We ran GGA-PBE on Na$_3$BN$_2$ (P4$_2$/mnm) and found that its net magnetic moment μ is 0.0 μ_B/atom.

When the magnesium zinc oxide MgZnO$_2$ (P-4m2) (biaxially strained by -1.6% in the (100) plane) is calculated with HSE06@PBE, the calculated smallest valence-to-conduction band gap at the same k-point is 3.756 eV. As measured, MgZnO2 (alloy, P63mc) has a band gap of 4.5 eV (film).

We ran GGA-PBEsol on TaMoCO (P3m1) (remark: without LO-TO splitting) and found that its maximum zone-center phonon frequency (no LO-TO splitting) is 675 cm-1.

We ran DFT-LDA on L12 ScPd$_3$ and found that its lowest zone-center optical phonon frequency (negative if imaginary) is 143.7 cm-1.